Calculated properties

crystal & symmetry & case & functional & remark & result & measured \\
\hline
Ca3In2P4 & C2/c & - & r2SCAN+SOC & - & r2SCAN band gap with spin-orbit coupling 1.53 eV & - \\
K$_{6}$NbAs$_{3}$O & P2$_{1}$3, #198 & neutral $\mathrm{V_{K}}$ defect, Wyckoff 4a, (x, y, z) = (0.06, 0.06, 0.06), K-rich chemical potentials & r2SCAN+rVV10 & - & formation energy without structural relaxation 1.82 eV; total magnetic moment change ΔM 1 Bohr magnetons & - \\
La2SeCl2 & R-3m & - & r2SCAN+rVV10 & - & average Bader volume of La 23.6 Å3; average Bader volume of Se 31.5 Å3; average Bader volume of Cl 33.2 Å3 & - \\
Sc4Co7Ge6 & Im-3m & - & r2SCAN & metallic, and in good metals electrons carry most of the heat & bulk modulus divided by modulus of rigidity 1.41; speed of sound (longitudinal) 6.23 km s⁻¹; transverse elastic wave velocity v$_{t}$ 3.76 km s⁻¹; Debye sound velocity v$_{D}$ 4.16 km s⁻¹; T$_{D}$ 514 K; glass limit of κ$_{lat}$ 1.3 W/mK & - \\
SrSc2O4 & Pnma & Sr vacancy, in the growth that favours it most & r2SCAN with HSE06 band edges & - & E$_{f}$(q = +2, E$_{F}$ = E$_{VBM}$) 2.98 eV; E$_{f}$(q = +1, E$_{F}$ = E$_{VBM}$) 2.76 eV; E$_{f}$(q = -1, E$_{F}$ = E$_{VBM}$) 3.96 eV; E$_{f}$(q = -2, E$_{F}$ = E$_{VBM}$) 5.01 eV & - \\
La$_{3}$Zr & I4/mmm, #139 & - & r2SCAN & - & Zr-site V$_{zz}$ -4.16 ×10²¹ V/m²; EFG asymmetry parameter η at the Zr site 0.00; Zr quadrupolar coupling constant C$_{Q}$ (absolute value) 17.7 MHz; Zr NQR frequency ν$_{NQR}$ (highest line) 5.32 MHz & - \\
rock salt CaSe (110) & - & outermost layer a half-occupied layer of CaSe, subsurface CaSe, from the bulk band edges & HSE06 & - & surface electron affinity χ 2.3 eV & CaSe (Fm-3m): surface electron affinity = 2.32 eV (temperature dependence of conductivity and thermionic emission) \\
AsOF$_{3}$ & P1, #1 & - & r2SCAN+rVV10 and r2SCAN & - & Fröhlich coupling constant α for electrons 2.88; polaronic binding energy of a conduction electron 159 meV; electron-polaron mass m$_{pol}$ 1.3 m_0; valence-band Fröhlich constant 6.66; ⟨ħω_LO⟩ 53 meV & - \\
CsK$_{2}$I$_{3}$ & P$\bar{3}$m1, #164 & - & LDA & - & mean atomic volume 44 Å3/atom & - \\
VPt on Cd$_{2}$SeTe(110) & - & - & r2SCAN & - & interfacial energy 1.18 J/m^2 & - \\
Na$_{2}$TlInI$_{4}$ & P2/m, #10 & - & r2SCAN & - & enthalpy of formation -1.2 eV per atom & - \\
Ag$_{2}$Bi$_{2}$S$_{3}$Cl$_{2}$ & P$\bar{1}$, #2 & - & r2SCAN & - & electron DOS effective mass 1.7 m_0; effective density of states for electrons at room temperature 5.7e+19 cm⁻³; splitting between the lowest and second-lowest conduction bands 0.00 eV; effective mass (holes) 2.2 m_0; density of states effective mass of holes 4.9 m_0; hole effective density of states (Nv) at room temperature 2.7e+20 cm⁻³ & - \\
KTlPbI$_{4}$ & Cm, #8 & - & PBE0 & - & mean atomic volume 45 Å3/atom & - \\
C$_{14}$H$_{13}$N$_{3}$O$_{2}$ & P$\bar{1}$, #2 & - & r2SCAN+SOC & - & valence-band spin-splitting energy 0.00 meV; spin-splitting coefficient α$_{VB}$ 0.00 eV Å; CB spin splitting 0.00 meV; conduction-band spin-splitting coefficient α 0.00 eV Å & - \\
FeHf5Te3 & Pnma & - & r2SCAN & - & density of states at the Fermi energy including spin-orbit interaction 0.52 per eV per atom & - \\
Cr5NiRh6 & Immm & - & r2SCAN & - & Ni-site V$_{zz}$ 1.32 ×10²¹ V/m²; EFG asymmetry parameter η at the Ni site 0.77; Ni quadrupolar coupling constant C$_{Q}$ (absolute value) 5.17 MHz; Ni NQR frequency ν$_{NQR}$ (highest line) 2.83 MHz & - \\